Computed values

[PET-MAD-S 1.6 (machine-learned potential)] InAl₂NSb₂ (space group Imm2): lowest optical phonon at the zone centre (negative if imaginary) = 71.91 cm⁻¹
[DFT (r2SCAN)] Ga₂AlN₃ (gallium aluminum nitride) (space group Imm2): highest polar longitudinal frequency = 815 cm-1
[DFT (r2SCAN)] MgZnMn₄S₈ (magnesium zinc manganese sulfide) (space group C2/m): volume = 18.6 Å³/atom
[DFT (r2SCAN)] ZnGeAs₂ (space group R3m): nearest neighbours (Ge–As) = 2.38 Å, nearest neighbours (Zn–As) = 2.39 Å
[r2SCAN+U] La₂NiSnO₆ (lanthanum nickel tin oxide) (space group P2₁/c) (remark: without LO-TO splitting): top optical phonon = 649 cm-1
[optPBE-vdW] BaAgP (space group P63/mmc): energy of formation = -0.82 eV/atom
[r2SCAN+U] NiMnF₆ (nickel manganese fluoride) (space group R3̄) (remark: without LO-TO splitting): top optical phonon = 616 cm-1
[DFT (r2SCAN)] Ag-Au-Ga compound Ag₆AuGa (space group P4/mmm): electrons per atom (filled shells, Ga 4p) = 2.6, band centre from the Fermi level (filled shells, Ga 4p) = -3.31 eV
[HSE06 with spin–orbit coupling] Cu₂InGaO₄ (copper indium gallium oxide) (space group P3̄m1), electron carriers: Seebeck coefficient at 300 K (doping 1e+18 per cm³) = -392 μV/K, Seebeck coefficient at 300 K (doping 1e+19 per cm³) = -202 μV/K, Seebeck coefficient at 300 K (doping 1e+20 per cm³) = -62 μV/K
[SCAN] Mn₂Mo₃O₈ (manganese molybdenum oxide) (space group P6₃mc): energy of formation = -2.09 eV/atom
[r2SCAN+rVV10 and r2SCAN] Cd₃Te₂S (space group P3m1) (remark: signs depend on the cell's orientation): piezoelectric stress coefficient (e15) = 0.07 C/m², piezoelectric stress coefficient (e22) = 0.09 C/m², piezoelectric stress coefficient (e31) = 0.02 C/m², piezoelectric stress coefficient (e33) = -0.24 C/m²
[r2SCAN+U+rVV10] In₂CrBr₈ (indium chromium bromide) (space group C2/m): energy of formation = -0.92 eV/atom
[DFT (r2SCAN)] Li9Al4Sn5 (space group P-3m1): wavelength (dip in reflectance) = 720 nm, reflectance (dip in reflectance) = 50 %
[LAK] alpha-quartz GeO2 (space group P3121): energy of formation = -1.79 eV/atom; vs measured: formation enthalpy = -550 kJ/mol (298 K, thermochemical tables)
[DFT (r2SCAN)] Gd3ReO8 (space group P21/c): electron mass (at 27° from [101]) = 1.6 m_e, electron mass (along b) = 2.7 m_e, electron mass (at 12° from [10−1]) = 22 m_e
[DFT-PBEsol] AgZn₂AlO₄ (silver zinc aluminum oxide) (space group I4̄2m): shear modulus (Hill average) = 28.44 GPa, Young's modulus (Hill average) = 79.85 GPa, elastic constant C11 = 174.6 GPa, elastic constant C12 = 138.6 GPa, elastic constant C13 = 123.1 GPa, elastic constant C33 = 144.7 GPa
[DFT (r2SCAN)] SrIr₂As₂ (strontium iridium arsenide) (space group I4/mmm): shear modulus = 50.8 GPa, Young's modulus = 135 GPa, Poisson ratio = 0.33, density = 10.7 g/cm³, hydrostatic bulk modulus = 131 GPa, universal anisotropy index = 0.23
[DFT (r2SCAN)] Ca2Pd3Sb4 (space group I4/mmm), neutral Sb-on-Pd antisite (site 3 of 3), 36-atom cell: mean outward shift of the defect site's first shell of neighbours = 0.288 Å, largest shift of a host atom = 0.457 Å
[DFT (r2SCAN)] Sr₃Al₂WO₉ (strontium aluminum tungsten oxide) (space group P3̄m1): shear modulus = 109 GPa, Young's modulus = 270 GPa, Poisson ratio = 0.24, density = 6.28 g/cm³, hydrostatic bulk modulus = 176 GPa, universal anisotropy index = 0.58
[DFT (r2SCAN)] BaTi₄S₈ (barium titanium sulfide) (space group R3̄m): energy of formation = -1.74 eV/atom
[r2SCAN+U] Tl₂InVF₆ (thallium indium vanadium fluoride) (space group P1̄): energy of formation = -2.43 eV/atom
[DFT-PBEsol] Hf-In compound Hf₃In₅ (space group Pmmm): density of states within about 0.2 eV of the Fermi level = 0.486 states/eV per atom
[hybrid DFT (HSE06)] Cd₂Ge₃O₈ (space group C2/m): calculated band gap = 3.60 eV
[r2SCAN with HSE06 band edges] CaCu₂O₄ (calcium copper oxide) (space group I4₁/a), H interstitial: unpaired electrons (charge +1) = 0.00, unpaired electrons (charge 0) = 1